Simulation summary

pure-silica chabazite (SiO2) (space group R-3m)
functional: r²SCAN+SOC
r2SCAN gap with the coupling: 6.58 eV
experimental value: SiO2 (amorphous, fused silica): band gap = 9.0 eV (298 K)

LaCd (space group Cmcm)
functional: DFT (PBEsol)
remark: without LO-TO splitting
highest zone-center phonon frequency: 141 cm⁻¹

MnSb3(PO4)6 (space group P1, triclinic)
functional: r²SCAN+U and HSE06
electronic permittivity: 2.79
ionic permittivity: 3.69
refractive index: 1.67
birefringence: 0.037
reflectance below the gap: 0.063
electronic polarisability: 39.5 Å³ per formula unit

Sc3Ag2 (space group P4/mmm, tetragonal)
functional: r2SCAN meta-GGA
resistivity times mean free path along worst axis: 61.2 ×10⁻¹⁶ Ω m²

Zn2GaO2N (space group Cmc21, orthorhombic)
functional: derived from AMSET without the carriers' screening of phonons (r²SCAN's bands fitted to HSE06's, with spin-orbit coupling), and from the phonons' Boltzmann equation (r²SCAN)
peak figure of merit with electrons at 600 K for the lattice scaled from 300 K: 0.0098

rock-salt KH(110)/orthorhombic CsPbBr3(010) heterostructure
functional: r²SCAN+rVV10 with HSE06 band edges
valence offset (film less substrate): -1.10 eV
conduction offset (film less substrate): 1.74 eV

cubic InAs(110)/perovskite SrBiO3(10-1) heterostructure
functional: r²SCAN+rVV10 with HSE06 band edges
valence offset (film less substrate): 0.525 eV
conduction offset (film less substrate): -0.274 eV

SrCa3 (space group Pmm2, orthorhombic)
functional: r2SCAN meta-GGA
volume: 46.4 Å³ per atom

CsBe2(BO3)F2 (CBBF) (space group R32, rhombohedral)
functional: r²SCAN shifted to the HSE06 gap
refractive index at long wavelengths: 1.50
electronic permittivity: 2.24
refractive index at 589 nm: 1.51
birefringence at long wavelengths: 0.038
birefringence at 589 nm: 0.039
Abbe number: 92
experimental value: size of the birefringence = 0.064 (at 400 nm)

MgPd4Cu (space group C2/m, monoclinic)
functional: r2SCAN meta-GGA
reflectance (450 nm): 54 %
reflectance (550 nm): 58 %
reflectance (633 nm): 61 %
reflectance (650 nm): 62 %

GeO2 (germanium dioxide) (space group Pbcn, orthorhombic)
functional: r2SCAN meta-GGA
density: 6.29 g/cm³
energy above competing phases: 26 meV/atom
cohesive energy: 4.98 eV/atom
experimental value: GeO2 (phase not stated): density = 4.25 g/cm³; GeO2 (tetragonal, P42/mnm): cohesive energy = 4.9919 eV per atom (0 K)

La2In3Ga (space group Fmmm, orthorhombic)
functional: r2SCAN meta-GGA
interband ε2 (3 eV): 15
interband ε2 (5 eV): 8.6

SrAs2P (space group C2/m, monoclinic)
functional: r2SCAN meta-GGA
reflectance (450 nm): 39 %
reflectance (550 nm): 38 %
reflectance (633 nm): 36 %
reflectance (650 nm): 36 %

K2GaAs2 (space group P21/c)
functional: HSE06 hybrid DFT
computed band gap: 1.81 eV

AsO2 (arsenic dioxide) (space group Pc, monoclinic)
functional: r²SCAN+rVV10 shifted to the HSE06 gap
refractive index at long wavelengths: 1.88
electronic permittivity: 3.54
refractive index at 589 nm: 1.92
birefringence at long wavelengths: 0.045
birefringence at 589 nm: 0.050
Abbe number: 34

Cu2ZrF8 (space group I222, orthorhombic)
functional: r²SCAN and HSE06
remark: signs depend on the cell's orientation
piezoelectric stress coefficient (e14): 0.00 C/m²
piezoelectric stress coefficient (e25): -0.09 C/m²
piezoelectric stress coefficient (e36): -0.02 C/m²

SrIn2UBr8 (space group P-1, triclinic)
functional: r²SCAN+U
energy above hull: 69 meV/atom
density: 4.24 g/cm³

α-chromia, r2SCAN+U relaxed structure
functional: G0W0 from r²SCAN+U with spin-orbit coupling
computed band gap: 3.89 eV
experimental value: band gap = 3.5 eV (eskolaite)

Ti5RuZn4 (space group P4/mmm, tetragonal)
functional: r2SCAN meta-GGA
plasma frequency: 1.61 eV
rms Fermi velocity: 2.22 ×10⁵ m/s
resistivity times mean free path: 46.3 ×10⁻¹⁶ Ω m²
lowest plasma frequency: 1.51 eV
highest plasma frequency: 1.66 eV
resistivity times mean free path along best axis: 43.8 ×10⁻¹⁶ Ω m²

AlHSe (space group Pnnm, orthorhombic)
functional: HSE06 hybrid DFT
computed least direct gap: 4.12 eV
computed band gap with spin-orbit coupling: 4.04 eV

Mg7Pd2Ga2 (space group C2/m, monoclinic)
functional: r2SCAN meta-GGA
computed band gap: 0.00 eV

MoFePt2 (space group P4/mmm, tetragonal)
functional: DFT (PBEsol)
remark: doubtful
magnetocrystalline anisotropy (positive for an easy axis): 0.215 meV/atom
magnetocrystalline anisotropy per volume (positive for an easy axis): 2.434 MJ/m³

ZrVS2Se2 (space group P-3m1, trigonal), (0001) biaxial strain, ε = -2%
functional: rev-vdW-DF2
lattice constant a: 3.458 Å
lattice constant c: 11.88 Å
density: 4.917 g/cm³
mean distance to the nearest neighbour: 2.521 Å
shortest distance from Zr to its first shell of neighbours: 2.532 Å
longest distance from Zr to its first shell of neighbours: 2.532 Å

LaTiAs (space group P4/nmm, tetragonal)
functional: r2SCAN meta-GGA
plasma frequency: 2.05 eV
rms Fermi velocity: 2.82 ×10⁵ m/s
resistivity times mean free path: 35.3 ×10⁻¹⁶ Ω m²
lowest plasma frequency: 1.51 eV
highest plasma frequency: 2.28 eV
resistivity times mean free path along best axis: 28.5 ×10⁻¹⁶ Ω m²